Calculated properties

| formula | space group | case | theory | remark | volume [A^3/atom] | experimental value |
|---|---|---|---|---|---|---|
| Li3P11 | Cm | - | r2SCAN | - | 20.8 | - |
| BF<sub>2</sub> | P4<sub>2</sub>/mnm | - | rev-vdW-DF2 | doubtful: two programs disagree under rev-vdW-DF2 | 12.2 | BF2 (P21/c): volume = 14.07 Å³/atom (diffraction) |
| CuNiTi<sub>6</sub> | I4/mmm | - | r2SCAN | - | 15.4 | - |
| HfOS (hafnium oxysulfide) | P2<sub>1</sub>3 | - | r²SCAN+rVV10 | - | 15.1 | - |
| IrB (iridium monoboride) | Cmcm | - | LDA | - | 10.9 | - |
| C<sub>10</sub>H<sub>10</sub>Br<sub>8</sub>N<sub>2</sub>Sn | P-1 | - | r²SCAN+rVV10 | - | 15.9 | volume = 16.66 Å³/atom (293 K, diffraction) |
| SrY2Mg3 | P4/mmm | - | r2SCAN | - | 30.5 | - |
| Hf<sub>0.75</sub>Mg<sub>0.25</sub>B<sub>2</sub> | P6/mmm | chemically disordered alloy | r2SCAN | - | 9.8 | - |
| Na<sub>2</sub>Sb<sub>2</sub>SeS<sub>3</sub> | R-3m | - | r2SCAN | - | 23.5 | - |
| PbSnTe<sub>2</sub> | P4/nmm | superlattice period 2 + 2 | HSE06 | - | 33.4 | - |
| MgWO<sub>4</sub> (magnesium tungstate) | P2<sub>1</sub>/c | - | r2SCAN | - | 26.9 | MgWO4 (P2/c): volume = 11.00 Å³/atom (diffraction) |
| body-centered cubic gold | - | - | EAM (force field) | - | 17.3 | Au (Fm-3m): volume = 16.96 Å³/atom (diffraction) |
| chalcopyrite LGSe | - | - | WC | - | 23.3 | LiGaSe2 (Pna21): volume = 22.98 Å³/atom (diffraction) |
| Rb2Sb2SSe3 | P1 | - | MACE-MPA-0 (machine-learned potential) | - | 37.9 | - |
| Ag<sub>2</sub>SiSeTe<sub>2</sub> | Cmc2<sub>1</sub> | - | PBEsol | - | 27.4 | - |
| MoBr<sub>4</sub> (molybdenum tetrabromide) | C2/m | +1.6% [001] uniaxial strain | rVV10 | - | 27.7 | - |
| AlHf<sub>4</sub>C<sub>2</sub> | Cmcm | - | PBEsol | - | 15.6 | - |
| CoFeTaTi | F-43m | - | PBEsol | - | 13.3 | - |
| Pd<sub>0.75</sub>Ir<sub>0.25</sub>Si | Pnma | chemically disordered alloy | r2SCAN | - | 14.6 | - |
| Mn2RhS6 | C2/m | - | r²SCAN+rVV10 | - | 18.1 | - |
| Ru<sub>2</sub>PdO<sub>6</sub> | P321 | - | r2SCAN | - | 10.4 | - |
| Sn<sub>4</sub>AuAg<sub>3</sub>Ba<sub>2</sub> | P-4m2 | - | r2SCAN | - | 26.7 | - |
| yttrium iron garnet (YIG) | - | - | B3LYP | - | 12.1 | volume = 11.85 Å³/atom (diffraction) |
| Y<sub>2</sub>PBi | P4/nmm | - | rMS-RPBEl | - | 30.8 | - |